Simulation summary

## Ca3Y (space group P4/nmm)
DFT-r2SCAN results
net magnetic moment: 0.13 μB/atom

## Mg4Ti3O10 (space group No. 5)
DFT-HSE06 results
net magnetic moment: 0.00 μB/atom

## MnFe3Ga4 (space group No. 123)
vdW-DF-cx+SOC results
net magnetic moment: 0.44 μB/atom

## Cr2FeCo3Ga2C2 (space group No. 69)
DFT-r2SCAN results
net magnetic moment: 0.80 μB/atom

## ScTiCo2 (space group No. 139)
rev-vdW-DF2 results
net magnetic moment: 0.24 μB/atom

## NiVTe2 (space group No. 164)
DFT-r2SCAN results
net magnetic moment: 0.00 μB/atom

## Y4CBi2 (space group No. 139)
r²SCAN+rVV10 results
net magnetic moment: 0.12 μB/atom

## RbCo2F6 (space group No. 12)
r²SCAN+U results
net magnetic moment: 0.00 μB/atom

## Ti3PdPt2 (space group Cmmm)
DFT-r2SCAN results
net magnetic moment: 0.00 μB/atom

## Mg3MnTe4 (space group P-4m2)
DFT-r2SCAN results
net magnetic moment: 0.00 μB/atom

## Fe5Pt4Ni (space group No. 123), +1.5% [001] uniaxial strain, lateral dimensions fixed
DFT-PBEsol results
net magnetic moment: 1.61 μB/atom

## YMn2GeSi (space group I4mm)
DFT-r2SCAN results
net magnetic moment: 0.00 μB/atom

## MgZr2Co3 (space group P4/mmm)
DFT-r2SCAN results
net magnetic moment: 0.00 μB/atom

## RhPdAuIn2 (space group No. 65)
DFT-r2SCAN results
net magnetic moment: 0.00 μB/atom

## MnIrCl6 (space group No. 225)
DFT-r2SCAN results
net magnetic moment: 0.75 μB/atom

## Fe12GaSi3 (space group No. 166)
DFT-r2SCAN results
net magnetic moment: 1.71 μB/atom

## NbMnGaC (space group P-3m1)
DFT-r2SCAN results
net magnetic moment: 0.62 μB/atom

## Mg3Zr9C2N10 (space group No. 164)
DFT-PBEsol results
net magnetic moment: 0.00 μB/atom

## CsCaCo2Cl8 (space group P-1)
r²SCAN+U+rVV10 results
net magnetic moment: 0.00 μB/atom

## TlCuI2Br6 (space group No. 2)
r²SCAN+rVV10 results
net magnetic moment: 0.00 μB/atom

## TaFe3 (space group No. 225)
DFT-r2SCAN results
net magnetic moment: 1.44 μB/atom

## La11Co4Ge6 (space group No. 12)
DFT-r2SCAN results
net magnetic moment: 0.09 μB/atom

## Zr2Rh (space group No. 63)
DFT-r2SCAN results
net magnetic moment: 0.05 μB/atom

## CsCl-type LiAl
DFT-r2SCAN results
net magnetic moment: 0.00 μB/atom

## Heusler TiCo2Al
TASK results
remark: doubtful
net magnetic moment: 0.25 μB/atom
experimental value: saturation moment per atom = 0.175 μB (L2_1)

## Ba2NiPuO6 (space group No. 225)
r²SCAN+U results
net magnetic moment: 0.40 μB/atom

## HgPdRh2O6 (space group No. 65)
DFT-r2SCAN results
net magnetic moment: 0.13 μB/atom

## RbGd2H2S2 (space group No. 194)
DFT-r2SCAN results
remark: the magnetic order is undecided
net magnetic moment: 2.11 μB/atom

## USbTe (space group No. 129)
PBEsol+SOC results
net magnetic moment: 0.68 μB/atom
experimental value: saturation moment per atom = 0.64 μB (5 K, spontaneous moment from easy-axis magnetisation)

## Na2CdUTe4 (space group No. 10)
r²SCAN+rVV10 results
net magnetic moment: 0.00 μB/atom

## Li4Ni3Sb(PO4)4 (space group No. 6)
r²SCAN+U results
net magnetic moment: 0.04 μB/atom

## NaMn6(P3O10)(P2O7)2 (space group No. 11)
r²SCAN+U results
remark: the magnetic order is undecided
net magnetic moment: 0.00 μB/atom